DFT results

* copper(II) phosphate (Cu$_{3}$(PO$_{4}$)$_{2}$) (P$\bar{1}$): r2SCAN shifted to the HSE06 gap long-wavelength refractive index 1.84, electronic dielectric constant 3.40, n(589 nm) 1.89, long-wavelength birefringence 0.194, birefringence (λ = 589 nm) 0.236, Abbe number 22
* Pt$_{2}$IrS$_{6}$ (C2/m): r2SCAN+rVV10 N(E$_{F}$) 0.45 per eV per atom
* Ag$_{2}$Cr$_{3}$TaS$_{8}$ (P2/m): r²SCAN calculated E$_{g}$ 0.88 eV
* CsLiPb$_{2}$Cl$_{6}$ (P1): r2SCAN+rVV10 electron effective mass at 9° from [11$\bar{1}$] 0.49 m_0, electron effective mass at 12° from [1$\bar{1}$1] 1.3 m_0, electron effective mass at 16° from [1$\bar{1}$$\bar{1}$] 5.1 m_0
* RbYTe$_{2}$ (P6$_{3}$/mmc): r2SCAN+SOC Seebeck tensor component S$_{aa}$ at 900 K without doping 27 uV/K
* Ta$_{6}$O$_{13}$(TeO$_{3}$)$_{2}$ (P6$_{3}$/m), missing O atom, Wyck. 12i, x/a = 0.06, y/b = 0.63, z/c = 0.56: r2SCAN+rVV10 with HSE06 band edges charge-state transition level (2+/0) referenced to the VBM 2.48 eV, charge-state transition level (2+/0) under the CBM 1.85 eV
* SrCuIn$_{5}$ (P4mm): r²SCAN net spin moment 0.00 μB per atom
* Cr(NH$_{3}$)$_{2}$F$_{3}$ (C2/m): r2SCAN+U+rVV10 max. atomic-sphere spin moment m$_{s}$ 2.38 μB
* Ba$_{2}$Zn$_{3}$Si (Fmmm): r2SCAN, with independent particles optical constant k of the film at 193 nm 1.69, Re(ñ) of the film at 193 nm 0.91
* CaBi5 (Cmmm): r2SCAN+rVV10 unscreened plasma energy of the conduction electrons 5.20 eV, minimum unscreened plasma energy over polarizations 4.49 eV, lowest plasmon excitation energy 13.88 eV, LSPR quality factor −ε′/ε″ (λ = 633 nm) 0.64, solar absorptance α$_{s}$ (opaque) 25 %, luminous transmittance of a 10 nm thick film 15 %
* Ca$_{3}$Au$_{4}$Al$_{4}$ (Immm): r²SCAN abs. cross section per particle volume (small sphere in water, 400–700 nm) 22 μm²/μm³, abs. cross section per particle volume (small sphere in water, 700–1350 nm) 6.2 μm²/μm³
* Tl$_{2}$TiO$_{3}$ (Pnma): r2SCAN+U r2SCAN+U BTE 4ph share of heat-carrying phonon scattering at room temperature 18.2 %
* LiMnSb (P4/nmm): r²SCAN max. atomic-sphere spin moment m$_{s}$ 4.24 μB
* Ba$_{3}$Al$_{4}$O$_{9}$(100) surface (P$\bar{1}$), terminated by BaO over Ba, from the bulk band edges: HSE06 VBM depth below vacuum 5.64 eV
* Heusler MnCo$_{2}$Ge, at 10 GPa: AM05 near-Fermi-level density of states (DOS, window half-width ≈ 0.2 eV) 0.310 states/eV per atom, mean magnitude of the group velocity on the Fermi surface 5.170 10⁵ m/s, near-E$_{F}$ spin polarization 87.99 %, max. atomic spin moment m$_{s}$ 2.933 μB [experiment: MnCo2Ge (Fm-3m) at ambient pressure: ordered moment = 3.25 μB (for Mn, XMCD)]
* Al$_{2}$Si$_{2}$O$_{7}$ (C2/c): r2SCAN, Reuss's bound at 300 K bulk modulus (Reuss bound) at room temperature calculated with r²SCAN 135.6 GPa
* SrS$_{4}$O$_{13}$ (C2/c): r²SCAN average Sr vibrational frequency ω$_{av}$ 108 cm^-1, average S vibrational frequency ω$_{av}$ 654 cm^-1, average O vibrational frequency ω$_{av}$ 514 cm^-1
* Ti$_{4}$Ir$_{7}$Si$_{6}$ (Im$\bar{3}$m): r²SCAN number of 3d electrons per titanium atom in filled states 2.8, Ti 3d-band center vs. E$_{F}$ (occupied states) -2.99 eV, number of 5d electrons per iridium atom in filled states 8.0, Ir 5d-band center vs. E$_{F}$ (occupied states) -4.13 eV, number of 3p electrons per silicon atom in filled states 2.9, Si 3p-band center vs. E$_{F}$ (occupied states) -4.93 eV
* Hg$_{2}$CdZnS$_{4}$ (I$\bar{4}$2m), Li-for-Zn substitution, in the growth limit that most favours this defect: r2SCAN with HSE06 band edges formation energy at the VBM for charge state +1 0.47 eV, formation energy at the VBM for charge state -1 1.10 eV
* mercury(II) hydroxide fluoride (Hg(OH)F) (P2$_{1}$2$_{1}$2$_{1}$), conduction electrons: r2SCAN+SOC thermopower at 900 K for a doping level of 1e+18 cm⁻³ -571 uV/K, thermopower at 900 K for a doping level of 1e+19 cm⁻³ -374 uV/K, thermopower at 900 K for a doping level of 1e+20 cm⁻³ -186 uV/K
* Hf$_{2}$CrN$_{3}$(001) surface (Immm), film thickness 13.8 Å: PET-OMat-S (machine-learned potential) surface energy γ 2.25 J m⁻²
* BaGaInS$_{4}$ (P4/nbm), with the lattice vectors of SrGaInS$_{4}$: PBEsol frequency of the lowest Γ-point optical mode (negative values denote imaginary frequencies) 40.35 cm^-1, ⟨ε$_{∞}$⟩ 6.011, static refractive index n(0) averaged over directions 2.452, optical birefringence (extraordinary minus ordinary) 0.301
* V$_{2}$Se$_{3}$S (P$\bar{6}$m2): r2SCAN+rVV10 bulk modulus B 44 GPa
* W$_{2}$MoSe$_{2}$S$_{4}$ (P$\bar{6}$m2), Re-for-Mo substitution, in the growth limit that most favours this defect: r2SCAN+rVV10 with HSE06 band edges formation energy with the Fermi level at midgap 0.32 eV